{"compound": "cubic Hf2 Rh1", "space_group": "Fd-3m, #227", "measured": "band gap 0 eV (Ti2Ni type, a metal, no gap), Sommerfeld coefficient 8.37 mJ/(mol K²) (annealed 2 h at 1300 C, low-temperature specific heat)", "method": "PBEsol+DMFT at 600 K with a fixed double counting, paramagnetic", "Eg (DMFT, paramagnetic) [eV]": 0.0, "m*/m_band (DMFT)": 1.01, "DMFT electronic specific heat coefficient per formula unit [mJ/(mol K²)]": 6.7, "largest DMFT instantaneous local moment m_inst along the spin quantisation axis [μ_B]": 1.24, "largest long-lived local moment along one axis in paramagnetic DMFT [μ_B]": 0.02}
{"compound": "tetragonal Pd1 Te1", "space_group": "P42/mmc, #131", "system": "double counting: fixed, bands: pbesol, kelvin: 600", "measured": "Pd1 Te1 (NiAs type, P63/mmc): band gap 0 eV (a metal, no gap); Pd1 Te1 (P63/mmc): Sommerfeld coefficient 6.3 mJ/(mol K²) (below 10 K, from the heat capacity, on a polycrystal)", "method": "PBEsol+DMFT at 600 K with a fixed double counting, paramagnetic", "Eg (DMFT, paramagnetic) [eV]": 0.0, "m*/m_band (DMFT)": 1.00, "DMFT electronic specific heat coefficient per formula unit [mJ/(mol K²)]": 0.7, "largest long-lived local moment along one axis in paramagnetic DMFT [μ_B]": 0.02, "largest DMFT instantaneous local moment m_inst along the spin quantisation axis [μ_B]": 0.71}
{"compound": "CsCl-type TiFe", "measured": "band gap 0 eV (CsCl type, a metal, no gap), Sommerfeld coefficient 0.18 mJ/(mol K²) (CsCl type, annealed)", "method": "r²SCAN+DMFT at 600 K with a fixed double counting, paramagnetic", "Eg (DMFT, paramagnetic) [eV]": 0.0, "m*/m_band (DMFT)": 1.10, "DMFT electronic specific heat coefficient per formula unit [mJ/(mol K²)]": 0.9, "instantaneous local moment from dynamical mean-field theory [μ_B]": 1.584, "DMFT persistent local moment [μ_B]": 0.00}
{"compound": "tetragonal As2 Ca1 Fe2", "space_group": "I4/mmm, #139", "measured": "Sommerfeld coefficient 5.4 mJ/(mol K²) (single crystal, relaxation calorimetry)", "method": "PBEsol+DMFT at 600 K with a fixed double counting, paramagnetic", "Eg (DMFT, paramagnetic) [eV]": 0.0, "m*/m_band (DMFT)": 2.72, "DMFT electronic specific heat coefficient per formula unit [mJ/(mol K²)]": 35.3, "largest DMFT instantaneous local moment m_inst along the spin quantisation axis [μ_B]": 2.17, "largest long-lived local moment along one axis in paramagnetic DMFT [μ_B]": 1.32}